Simulation summary

1. GeF4 (tetrafluorogermane) (I-43m, no. 217), under 2 GPa: rVV10 volume 14.0 Å³ per atom [experiment: GeF4 (I-43m) at ambient pressure: volume 16.50 Å³/atom (diffraction)]
2. SnCdCu2Te4 (Aem2, no. 39): BEEF-vdW volume 32.3 Å³ per atom